Calculated properties

Q: What does r²SCAN give for Ag4Pd5Mg (P4/mmm, tetragonal)?
A: The bulk modulus is 130 GPa.

Measurements on ScAs (Fm-3m) find a volume of 20.39 Å³/atom (diffraction).
Q: What does r2SCAN+rVV10 give for B1 ScAs?
A: The volume is 20 Å³/atom.

Task: estimate the r²SCAN result for AgLuSi (P-62m, hexagonal).
Answer: plasma frequency 1.56 eV, rms Fermi velocity 3.73 ×10⁵ m/s, resistivity times mean free path 80.1 ×10⁻¹⁶ Ω m², lowest plasma frequency 1.25 eV, highest plasma frequency 2.03 eV and resistivity times mean free path along best axis 54.3 ×10⁻¹⁶ Ω m²

Task: estimate the r²SCAN result for VAgO3 (R-3, rhombohedral) (at 300 K).
Answer: lattice thermal conductivity 2.4 W/(m K), isotopically pure lattice thermal conductivity 2.4 W/(m K), lattice thermal conductivity in 100 nm grains 2.1 W/(m K), lattice thermal diffusivity 0.87 mm²/s, isochoric heat capacity 2.71 MJ/(m³ K) and heat capacity weighted anharmonic linewidth percent of frequency 6.7

Task: estimate the r2SCAN+rVV10 result for GeP (R-3m, rhombohedral) (at 300 K).
Answer: frequency below which heat is carried (50%) 69 cm-1 and frequency below which heat is carried (90%) 143 cm-1

Task: estimate the r²SCAN result for Pt14RhV (P4/mmm, tetragonal).
Answer: plasma frequency 5.39 eV, rms Fermi velocity 3.54 ×10⁵ m/s, resistivity times mean free path 6.74 ×10⁻¹⁶ Ω m², lowest plasma frequency 4.73 eV, highest plasma frequency 5.69 eV and resistivity times mean free path along best axis 6.16 ×10⁻¹⁶ Ω m²

Q: What does r²SCAN give for ScY2Rb3O6 (C2/m, monoclinic)?
A: The mean electron effective mass is 0.62 m_e.

Q: What does r2SCAN with HSE06 band edges give for Co on Mg's site in Mg4HgS5 (R3m) (site 3a at 0 0 0, in the growth that favours it most)?
A: The formation energy with Fermi level at valence band top (charge +2) is 0.60 eV, the formation energy with Fermi level at valence band top (charge +1) is 0.14 eV, the formation energy with Fermi level at valence band top (charge 0) is 0.31 eV, the formation energy with Fermi level at valence band top (charge -1) is 2.64 eV and the formation energy with Fermi level at valence band top (charge -2) is 5.52 eV.

Task: estimate the r2SCAN with the coupling to phonons result for In3AsSe2 (I4/mmm, tetragonal) (spin-orbit: if heavy).
Answer: Sommerfeld coefficient γ in r2SCAN, with any correction for spin-orbit coupling 6.34 mJ/(mol K²)

Q: What does r²SCAN give for GaRhHf4 (I422, tetragonal)?
A: The permittivity at 633 nm (ε1) is -8.5 and the permittivity at 633 nm (ε2) is 17.

Task: estimate the r²SCAN result for ScAg2BO4 (I-4, tetragonal).
Answer: volume 12 Å³/atom

Task: estimate the r²SCAN result for ZnLi6O4 (P42/nmc, tetragonal).
Answer: hole mass (in the ab plane) 3.1 m_e and hole mass (along c) 4.8 m_e

Task: estimate the r2SCAN+rVV10 result for C10H9ClO2 (P-1).
Answer: elastic constant (C44) 4.7 GPa, elastic constant (C55) 5.9 GPa, elastic constant (C66) 14.8 GPa, elastic constant (C14) -6.1 GPa, elastic constant (C15) 8.0 GPa and elastic constant (C16) -17.0 GPa

Task: estimate the r2SCAN+rVV10 result for amorphous Al60Hf31Ta9 oxide (remark: a learned potential made the glass; this method failed its lab check; its conductivities tend to be low).
Answer: Allen-Feldman thermal conductivity (100 K) 0.372 W/(m K), Allen-Feldman thermal conductivity (150 K) 0.560 W/(m K), Allen-Feldman thermal conductivity (200 K) 0.711 W/(m K), Allen-Feldman thermal conductivity (250 K) 0.826 W/(m K), Allen-Feldman thermal conductivity (400 K) 1.02 W/(m K) and Allen-Feldman thermal conductivity (500 K) 1.09 W/(m K)

Task: estimate the r2SCAN+SOC result for the (100) face of Ir5Ta (Cmmm, orthorhombic) (5.8 Å film).
Answer: work function 5.1 eV

Task: estimate the r2SCAN+rVV10 result for MgGa2SnAs4 (I-42m).
Answer: density 4.87 g/cm³, energy above competing phases 24 meV/atom and cohesive energy 3.35 eV/atom

Q: What does r2SCAN+rVV10 give for SnGaZnSb3 (Imm2, orthorhombic) (at 600 K)?
A: The frequency below which heat is carried (50%) is 36 cm-1 and the frequency below which heat is carried (90%) is 79 cm-1.

Q: What does r²SCAN give for KCN (R3m, rhombohedral) (at 10 GPa)?
A: The volume is 15 Å³/atom.

Q: What does r2SCAN+rVV10 give for VPu2K2S6 (C2/m, monoclinic)?
A: The mean Bader basin volume (K) is 21.6 Å³, the mean Bader basin volume (Pu) is 19.1 Å³, the mean Bader basin volume (V) is 10.7 Å³ and the mean Bader basin volume (S) is 31.1 Å³.

Q: What does r2SCAN+rVV10 give for C8H7N3O3 (Cc, monoclinic)?
A: The electron mass (at 21° from the normal to the ab plane) is 7.3 m_e and the electron mass (at 11° from [10−1]) is 12 m_e.

Task: estimate the r²SCAN result for PuCrCdO6 (P-31c, trigonal).
Answer: sizes of spin moments (with spin-orbit coupling, Cr) 2.12 μB, sizes of spin moments (with spin-orbit coupling, Pu) 1.49 μB and net spin moment (with spin-orbit coupling) 3.91 μB per formula unit

Q: What does PBEsol give for MgCdZn2S4 (I-42m)?
A: The mean electronic relative permittivity is 5.588 and the long-wavelength refractive index (mean over directions) is 2.364.

Task: estimate the PBEsol result for Ga_Al in AlPdPt2 (P4/mbm, tetragonal) (1 in 8).
Answer: density of states within about 0.4 eV of the Fermi level 0.621 states/eV per atom

Q: What does HSE06 give for Y4Hf3ZrP4 (C2/m)?
A: The density of states within about 0.4 eV of the Fermi level is 0.697 states/eV per atom.

Q: What does r²SCAN give for PtFeSc4 (C2/c, monoclinic)?
A: The density is 5.88 g/cm³.

Q: What does r²SCAN give for CaMg2 (P63/mmc)?
A: The rms displacement at 298 K (Ca, c) is 0.119 Å, the rms displacement at 298 K (Ca, perpendicular to c) is 0.120 Å, the rms displacement at 298 K (Mg, c) is 0.120 Å and the rms displacement at 298 K (Mg, perpendicular to c) is 0.122 Å.

Q: What does r²SCAN give for AlTi2 (P63/mmc, hexagonal)?
A: The colour CIELAB (L*) is 78, the colour CIELAB (a*) is 2, the colour CIELAB (b*) is -1 and the colour CIELAB (C*) is 2.

Q: What does HSE06 give for NbZn2Ga (P4/mmm) (-1.5% uniaxial strain along [100])?
A: The lowest optical phonon at the zone centre (negative if imaginary) is 154.1 cm⁻¹.

Task: estimate the r²SCAN result for the 99Ru Mössbauer effect in RuMn2MgC (P4/mmm, tetragonal).
Answer: isomer shift against Ru metal (Ru) -0.30 mm/s, quadrupole coupling (Ru) -0.91 mm/s, field gradient Vzz (Ru) -11.8 ×10²¹ V/m² and field gradient's asymmetry (Ru) 0.00

Q: What does HSE06 with spin–orbit coupling give for CdZnTeSe (I212121)?
A: The undoped Seebeck coefficient (a, 900 K) is -510 μV/K, the undoped Seebeck coefficient (b, 900 K) is -510 μV/K and the undoped Seebeck coefficient (c, 900 K) is -562 μV/K.

Q: What does HSE06 give for Rb3P11 (Pbcn, orthorhombic)?
A: The calculated least direct gap is 2.62 eV and the calculated band gap with spin-orbit coupling is 2.61 eV.

Task: estimate the PBEsol result for V3SnCGe3 (P3m1, trigonal) (on the lattice of SnSi3CGe3) (remark: without LO-TO splitting).
Answer: highest zone-center phonon frequency 692 cm-1